Calculated properties

Sr2PbGe2 in Cmmm by DFT-r2SCAN => mean interband ε2 from 800 to 2500 nm 18
orthorhombic CaPtAs in Pmc2_1, (110) surface plane, t_film = 7.8 Å by HISS => calculated band gap 0.54 eV; vs observed: bulk CaPtAs (I41md): band gap 0 eV (a metal, no gap)
CoPt in P4/nmm by DFT-r2SCAN => interband ε2 (0.5 eV) 80, interband ε2 (0.75 eV) 63, interband ε2 (1 eV) 46, interband ε2 (1.25 eV) 37, interband ε2 (1.5 eV) 34, interband ε2 (2 eV) 23
rhombohedral Ba3Ho4O9 in R32, (0001) surface plane, outermost layer Ho, subsurface 3 O by DFT-r2SCAN => surface energy 1.41 J/m²
ScOBr in Pmmn, at 600 K by r2SCAN+rVV10 => frequency below which heat is carried (50%) 135 cm-1, frequency below which heat is carried (90%) 464 cm-1
trigonal Mg3HgO4 in P3m1 by DFT-PBEsol => lowest optical phonon at the zone centre (negative if imaginary) 14.87 cm⁻¹
rock-salt manganese(II) selenide by DFT-r2SCAN => nearest neighbours (Mn–Se) 2.71 Å
tetragonal Y2NbMnSi2 in P-4m2 by DFT-r2SCAN => reflectance (450 nm) 48 %, reflectance (550 nm) 47 %, reflectance (633 nm) 44 %, reflectance (650 nm) 44 %
trigonal ZrNb2MoS8 in P3m1, neutral S vacancy (site 6 of 8), 36 atoms per supercell, pure elements as reference by DFT-r2SCAN (remark: doubtful: it includes the strain energy of another functional's geometry) => formation energy 3.02 eV
tetragonal manganese distannide in I4/mcm by optB88-vdW => magnetic moment 0.84 μB per atom
Sc8Ag2Zn in C2/m by DFT-r2SCAN => shear modulus 38.0 GPa, Young's modulus 96.6 GPa, Poisson ratio 0.27, density 4.39 g/cm³, hydrostatic bulk modulus 70.2 GPa, universal anisotropy index 0.31
In7P2As4Sb in R3m by PET-OMAD-S (machine-learned potential) => lowest optical phonon at the zone centre (negative if imaginary) 23.44 cm⁻¹, mean lattice thermal conductivity at 300 K 8.152 W/(m K), lattice thermal conductivity across the c axis at 300 K 8.854 W/(m K), lattice thermal conductivity along the c axis at 300 K 6.750 W/(m K), mean lattice thermal conductivity at 300 K with a single isotope of each element 8.167 W/(m K)
hexagonal zinc(II) oxide in P6_3mc by DFT-r2SCAN (remark: signs depend on the cell's orientation) => ions' part of the Pockels coefficient (r33) -0.52 pm/V, ions' part of the Pockels coefficient (r13) 0.11 pm/V, ions' part of the Pockels coefficient (r51) 0.20 pm/V
monoclinic Zn2ZrSn3O10 in Cm by BLYP => calculated band gap 1.89 eV
orthorhombic Ba4AsBr5 in Immm by DFT-r2SCAN => bulk modulus 22 GPa
triclinic C7H7NO3S in P-1, at 4 GPa by rVV10 (remark: without LO-TO splitting) => highest zone-center phonon 3200 cm⁻¹
triclinic C30H28N2NiS4 in P-1 by r2SCAN+rVV10 => distance to the next valence band 0.04 eV
monoclinic GeNb2O6 in C2/c by DFT-HSE06 => calculated band gap 2.73 eV
Y6Ge2AsTe3 in C2/m by r2SCAN+rVV10 => reflectance (450 nm) 33 %, reflectance (550 nm) 34 %, reflectance (633 nm) 36 %, reflectance (650 nm) 36 %
hexagonal Pr4Sc3Ni3 in P6_3mc by DFT-r2SCAN => formation energy -0.11 eV per atom
Bi2O2(BO3) in Cmc21 by r2SCAN+rVV10 => density 8.41 g/cm³, cohesive energy 4.85 eV/atom, states at Fermi level 0.26 per eV per atom
antiferroelectric sodium cyanide in Pmmn, (010) surface plane, outermost layer NaCN, subsurface NaCN by DFT-r2SCAN => surface energy 0.15 J/m²
monoclinic La6Sb2TeSe3 in C2/m by r2SCAN+rVV10 => shear modulus 35.6 GPa, Young's modulus 90.5 GPa, Poisson ratio 0.27, density 6.39 g/cm³, hydrostatic bulk modulus 66.3 GPa, universal anisotropy index 2.2
P63/mmc BN(0001) on P63/mmc Li3P(0001) by r2SCAN+rVV10 with HSE06 band edges => valence offset (film less substrate) -3.18 eV, conduction offset (film less substrate) 1.05 eV